Simulation summary

crystal, symmetry, system, experiment, functional, remark, result
Ag3TeS4, I-42m, -, -, r2SCAN+rVV10, -, volume 24.2 Å³ per atom
RuSrO4, I41/a, -, -, r2SCAN shifted to the HSE06 gap, -, static refractive index n(0) 2.17; clamped-ion dielectric permittivity ε(∞) 4.69; 589 nm refractive index 2.33; optical anisotropy Δn in the long-wavelength limit 0.066; Δn(589 nm) 0.102; direct absorption onset at α = 1 μm⁻¹ 2.46 eV
I4/mmm In(101)/P31c Ge3N4(10-10), -, -, -, r2SCAN+rVV10, this method failed a lab check: work of separation, work of separation per unit area 1.81 J m-2
Zn2NiSi, I4/mmm, on the lattice of NiCu2Si, -, DFT-r2SCAN, -, mean distance to the closest neighbouring atom 2.432 Å; mean Zn-site bond distance (CN = 12) 2.510 Å
zinc-blende AlP, -, -, static permittivity = 9.8 (compilation), DFT-PBE, -, static ε_r 10.4
ThB2O5, C2/c, holes, -, HSE06 + spin-orbit coupling, -, (PF/τ)_max (300 K) 26 ×10¹⁰ W/(m K² s); (PF/τ)_max (600 K) 45 ×10¹⁰ W/(m K² s)
Fm-3m NdTe(100)/F-43m GaSb(110), -, -, -, r2SCAN+rVV10 with HSE06 band edges, this method failed a lab check: a barrier's change between two metals on one substrate; 4f levels left out, E_c − E_F at the interface 0.85 eV; E_F − E_v at the interface -0.24 eV
La2Ti2O7, Cmc21, -, -, DFT-r2SCAN, -, "square of the largest thickness-shear coupling factor k 16.9 %; maximum effective transverse piezoelectric coefficient e_31,f 4.00 C/m²; maximum energy harvesting figure of merit 29.6 GPa"
ZnC2O4·2H2O, C2/c, -, -, DFT-HSE06, -, calculated band gap 5.06 eV
CaPbGeBr6, P-31c, -, -, r2SCAN+rVV10, -, modulus of the bromine nuclear quadrupole coupling e²Qq/h 136 MHz; highest Br NQR frequency 76.3 MHz
Pd5TmAs, P4/mmm, -, -, DFT-r2SCAN, -, bulk modulus B 152 GPa
Ba2LaTaO6, C2/m, "Zr on La's site, in the growth that favours it most", -, r2SCAN with HSE06 band edges, further charges may be stable, defect formation energy at the valence band maximum (q = +1) -3.92 eV; defect formation energy at the valence band maximum (q = 0) 1.03 eV
foordite (Nb2SnO6), -, -, -, "a search for hops corrected in HSE06 (with a learned potential, which alone relaxed some or all structures)", -, O vacancy migration barrier along the lowest-energy path (HSE06) 0.80 eV
(11-2)-oriented Ti2Zr surface, C2/m, -, -, DFT-r2SCAN, -, work function 3.89 eV
TcBa2LiN4, P21/m, -, -, DFT-r2SCAN, -, energy above the ground-state hull 0.0 meV/atom; cohesive energy 4.78 eV per atom; ρ_calc 5.29 g cm⁻³
Sn2BeMgP4, I-4, -, -, DFT-r2SCAN, -, modulus of the beryllium nuclear quadrupole coupling e²Qq/h 0.017 MHz; highest Be NQR frequency 0.009 MHz; main component V_zz of the EFG tensor at P -9.08 ×10²¹ V/m²; quadrupole asymmetry parameter for phosphorus 0.61